DFT results

crystal & space group & case & method & remark & result & lab value \\
\hline
Y$_{2}$Te$_{2}$Se & No. 72 & - & r2SCAN+rVV10 & has imaginary modes & wavenumber of the most imaginary phonon mode -26 cm^-1 & - \\
Rh$_{2}$La$_{3}$ & No. 167 & - & r2SCAN meta-GGA & - & spectral position of the reflectivity minimum 480 nm; reflectivity at the dip 46 % & - \\
Al$_{3}$In$_{3}$Sb$_{2}$As$_{4}$ & No. 156 & under 1 GPa pressure & r2SCAN meta-GGA & - & lowest zone-centre optic mode frequency (negative when imaginary) 30.48 cm^-1 & - \\
Mn$_{2}$CaRbI$_{8}$ & No. 147 & - & r2SCAN+U+rVV10 & - & average Bader volume of Rb 35.0 Å³; average Bader volume of Ca 14.4 Å³; average Bader volume of Mn 16.1 Å³; average Bader volume of I 51.5 Å³ & - \\
LaVP$_{2}$O$_{8}$ & No. 12 & - & r2SCAN+U & - & ΔE$_{hull}$ 44 meV/atom; density ρ 4.09 g/cm3 & - \\
4H-silicon carbide & - & migration of the Al interstitial, triply positive & RPA+ on HSE06's orbitals & this method missed its lab check & migration energy barrier E$_{m}$ within the (0 0 1) plane 2.49 eV & - \\
Ga$_{5}$AlCo$_{4}$Rh$_{2}$ & No. 139 & - & r2SCAN meta-GGA & - & average DOS within approximately ±0.4 eV of the Fermi level 0.358 states/eV per atom; spin polarization P close to the Fermi level 21.68 %; max. atomic spin moment m$_{s}$ 0.693 μB & - \\
SnPdGd & No. 189 & - & DFT (PBEsol) & - & total magnetic moment per atom 2.37 μ_B/atom & - \\
NaCoO2 & Pna21 & - & r2SCAN+U & - & density ρ 3.56 g/cm3 & - \\
F-43m CdS(100) on F-43m GaAs(100), fit 2 & - & - & r2SCAN+rVV10 & - & valence-band edge of CdS above that of GaAs -1.00 eV & - \\
PtCo$_{3}$Si$_{8}$ & No. 221 & - & AM05 & doubtful & ΔH$_{mix}$ relative to CoSi$_{2}$ (Fm-3m) and PtSi$_{2}$ (Fm-3m) 4.741 meV/atom & - \\
NbRbB$_{2}$O$_{6}$ & No. 31 & holes & HSE06+SOC & - & largest ratio of power factor to scattering time at room temperature 20 ×10¹⁰ W/(m K² s); largest ratio of power factor to scattering time at 600 K 34 ×10¹⁰ W/(m K² s); largest ratio of power factor to scattering time at 900 K 41 ×10¹⁰ W/(m K² s) & - \\
AuOCl & R-3 & - & r2SCAN meta-GGA & - & elastic stiffness constant C$_{15}$ -2.2 GPa & - \\
LaGeSbO$_{6}$ & No. 149 & - & HSE06 hybrid DFT & - & atomic volume 13.2 A^3/atom & - \\
AuFe$_{2}$MnN & No. 123 & - & r2SCAN meta-GGA & - & unscreened Drude plasma frequency ħω_p 3.15 eV; lowest bare plasma energy over all polarisations 3.09 eV; lowest plasmon energy 21.20 eV; solar absorptance at zero transmittance 49 %; VLT (10 nm film) 27 %; spectral width of the indefinite-permittivity range 0.00 eV & - \\
SnZnCu$_{2}$Se$_{3}$Te & No. 8 & (001)-plane biaxial strain: -2.4% & DFT (PBEsol) & - & lowest zone-centre optic mode frequency (negative when imaginary) 52.45 cm^-1 & - \\
Mg2Sc3TiS8 & R-3m & - & r2SCAN meta-GGA & - & hole effective mass m$_{h}$* in the (001) plane 4.3 m_e; hole effective mass along the c axis 4.8 m_e & - \\
Pt2PdAl & Fmmm & neutral Pd-on-Pt antisite (12-fold site), 32-atom cell & HSE06 hybrid DFT & - & average DOS within approximately ±0.4 eV of the Fermi level 0.413 states/eV per atom & - \\
V$_{2}$CaO$_{4}$ & No. 70 & - & r2SCAN+U shifted to the HSE06 gap & - & n(0) 2.04; ion-clamped dielectric constant 4.14; index of refraction n for 589 nm light 2.11; long-wavelength Δn 0.115; birefringence Δn at 589 nm 0.137; absorption threshold for vertical transitions at α = 1 μm⁻¹ 2.77 eV & - \\
HfSiO4 & I41/amd & Si on Hf's site next to Y on Hf's site & r2SCAN meta-GGA & - & acceptor level (1−/0) above E$_{v}$ 0.40 eV; double acceptor level (2−/1−) above E$_{v}$ 4.36 eV; triple acceptor level (3−/2−) above E$_{v}$ 5.21 eV & - \\
NbCoF$_{6}$ & No. 87 & - & r2SCAN+U & - & density ρ 4.17 g/cm3; E$_{compound}$ − E$_{competing}$ phases 60 meV/atom & - \\
RuCo$_{2}$YC & No. 123 & - & r2SCAN meta-GGA & - & color coordinate L* 75; a* 3; CIE b* 2; C* (CIELAB color) 4 & - \\
RuAsP & Pmn21 & - & r2SCAN meta-GGA & - & elastic stiffness constant C$_{11}$ 296 GPa; elastic stiffness constant C$_{12}$ 45.2 GPa; elastic stiffness constant C$_{13}$ 118 GPa; elastic stiffness constant C$_{22}$ 434 GPa; elastic stiffness constant C$_{23}$ 111 GPa; elastic stiffness constant C$_{33}$ 367 GPa & - \\
R-3m KPrO2(0001) on P6322 SrTa4O11(11-20) & - & - & r2SCAN+rVV10 with HSE06 band edges & 4f levels left out & valence-band edge of KPrO$_{2}$ above that of SrTa$_{4}$O$_{11}$ 1.85 eV; conduction-band edge of KPrO$_{2}$ above that of SrTa$_{4}$O$_{11}$ 1.97 eV & - \\
MnRb$_{2}$Cl$_{4}$Br$_{2}$ & No. 139 & fixed K$_{2}$MnCl$_{4}$Br$_{2}$ cell & r2SCAN meta-GGA & without LO-TO splitting & highest phonon wavenumber at q = 0 (without LO–TO splitting) 349 cm^-1 & - \\
V4OF11 & P-1 & - & r2SCAN+U & - & effective mass of holes at 20° to the b-axis 6.2 m_e; hole mass m$_{h}$ at 13 degrees from [1−10] 6.7 m_e & - \\
Zn$_{5}$AuRh$_{4}$ & No. 123 & - & r2SCAN meta-GGA & - & average Bader volume of Rh 16.3 Å³; average Bader volume of Au 19.1 Å³; average Bader volume of Zn 10.6 Å³ & - \\
GaP (gallium phosphide) & - & complex of substitutional Si on the Ga site and substitutional O on the P site ($\mathrm{Si_{Ga}}$–$\mathrm{O_{P}}$) & HSE06 hybrid DFT & shallow levels aren't counted & max. stable charge state 2 e & - \\
Sn$_{2}$Ru$_{3}$Nb$_{2}$ & No. 160 & temperature: 300 K & r2SCAN meta-GGA & - & phononic part of the thermal conductivity 10 W/mK; κ$_{lat}$ without phonon-isotope scattering 11 W/mK; lattice thermal conductivity at a grain size of 100 nm 6.2 W/mK; phonon thermal diffusivity 4.6 mm²/s; isochoric volumetric heat capacity 2.22 MJ/(m³ K); anharmonic phonon linewidth as a percentage of phonon frequency (weighted by heat capacity) 0.48 & - \\
wurtzite mercury selenide & - & - & r2SCAN+rVV10 & - & shear modulus 12.2 GPa; modulus of elasticity in tension 34.0 GPa; Poisson ratio (ν) 0.39; density ρ 8.00 g/cm3; bulk modulus (K) 53.0 GPa; universal anisotropy index (5G_V/G$_{R}$ + K$_{V}$/K$_{R}$ − 6) 0.37 & HgSe (F-43m): shear modulus = 14.8 GPa (isotropic average of measured elastic constants), Poisson's ratio = 0.361 (isotropic average of measured elastic constants); HgSe (tiemannite, F-43m): density = 8.24 g/cm³ (calculated from X-ray cell); HgSe (zincblende, F-43m): bulk modulus = 50 GPa \\
Zn$_{4}$Ti$_{3}$Hf & No. 123 & - & r2SCAN meta-GGA & - & bulk elastic modulus 122 GPa & - \\
TaTi$_{7}$N$_{8}$ & No. 225 & - & r2SCAN meta-GGA & - & superconducting energy gap 2.7 meV; relative spread of the superconducting gap 36 %; London penetration depth λ$_{L}$ 35 nm; coherence length 29 nm; electronic specific heat coefficient γ including electron-phonon enhancement 30 mJ/(K² mol of formula units); Fermi-level density of states g(E$_{F}$) summed over spin 0.41 per eV per atom & - \\